DFT results

Task: estimate the DFT (PBEsol) result for Sc₂BSi₂ (I4/mmm).
Answer: lowest optical phonon at the zone centre (negative if imaginary) -65.14 cm⁻¹

Task: estimate the DFT (PBEsol) result for GaAl2BN4 (I-42m).
Answer: electron effective mass 0.38 electron masses

Task: estimate the r2SCAN meta-GGA result for L12 HfAl₃ (Pm3̄m).
Answer: electron-phonon coupling constant λ 0.378 and electrons' mean free path at 300 K 11.36 nm

Q: What does r2SCAN+rVV10 give for Cs3RhCl2F4 (I4/m)?
A: The magnetic moment is 0.0 μB per atom.

Q: What does r2SCAN meta-GGA give for AgIr(PO₄)₂ (C2/m)?
A: The formation energy is -1.6 eV per atom.

Q: What does r2SCAN+D4 give for Hg7O6F2 (P-1)?
A: The density is 10.03 g/cm³.

Q: What does r2SCAN meta-GGA give for Pd₂Bi₂Sb (R3m)?
A: The formation energy is -0.2 eV per atom.

Q: What does r2SCAN, for the best-conducting or the mean polarisation give for LuYRh₂ (Fm3̄m) (wavelength: 633, thickness: 10) (remark: above a zero of ε1 at 2.55 eV that is too damped to count)?
A: The energy of the lowest plasmon for the best-conducting or the mean polarisation is 10.99 eV.

Task: estimate the RPBE result for InGaP₂ (P3m1).
Answer: lowest optical phonon at the zone centre (negative if imaginary) 63.65 cm⁻¹

Q: What does DFT (PBEsol) give for BaSrTe₄ (I422)?
A: The density is 5.75 g/cm³.

Task: estimate the HSE06 hybrid DFT result for ZnS₂O₇ (C2).
Answer: magnetic moment 0.0 μB per atom

Task: estimate the r2SCAN meta-GGA result for RhBe₃ (I4/mmm).
Answer: formation energy -0.4 eV per atom

Task: estimate the r2SCAN+rVV10 result for Cs₄ZnGe₃Cl₁₂ (R3m).
Answer: calculated band gap 2.1 eV

Q: What does HSE06 hybrid DFT give for Sn₂GeSe₃ (P3m1)?
A: The calculated least direct gap is 0.34 eV.

Q: What does PBE linear response give for Mn3Se4 (C2/m) (transition: Curie)?
A: The Curie-Weiss temperature by linear response is 321 K.

Task: estimate the HSE06 hybrid DFT result for K₂CrF₄ (I4/mmm).
Answer: narrowing of the HSE06 gap on aligning the spins 0.97 eV and HSE06 gap with parallel spins 2.82 eV

Task: estimate the DFT (PBE) result for TiNbSi (P3m1).
Answer: volume 17 Å³ per atom

Task: estimate the DD-r2SCANH result for MgBeF₄ (I4̄).
Answer: calculated band gap 14.8 eV

Task: estimate the r2SCAN+D4 result for OH₂I₂ (P2₁).
Answer: strongest Raman line above 50 cm⁻¹ 193 cm⁻¹, scattering efficiency of the strongest Raman line above 50 cm⁻¹ 5379.1 10⁻⁹ per cm and steradian, scattering efficiency of all the Raman lines above 50 cm⁻¹, longitudinal ones aside 11367.1 10⁻⁹ per cm and steradian, share of the strongest Raman line in the area of all above 50 cm⁻¹, longitudinal ones aside 47 % and highest vibration at Γ, without the longitudinal shift 3707 cm⁻¹

Q: What does SevenNet-l3i5 (machine-learned potential) give for vacancy-ordered double perovskite Cs₂TeI₆?
A: The volume is 49 Å³ per atom.

Task: estimate the r2SCAN+rVV10 result for Na₄SnO₄ (I4̄).
Answer: magnetic moment 0.0 μB per atom

Task: estimate the rigid-ion Morse (force field) result for delafossite CuAlO2 (R-3m) (at 12 GPa).
Answer: volume 9 Å³ per atom
Experimentally, CuAlO2 (R-3m) at ambient pressure has a volume of 10.04 Å³/atom (diffraction).

Task: estimate the r2SCAN+rVV10 result for KGdPdO₃ (C2/m).
Answer: magnetic moment 0.0 μB per atom

Task: estimate the HSE06@PBE result for a 2D sheet of SnSSe (Cm) (1 layer).
Answer: calculated smallest direct gap 1.619 eV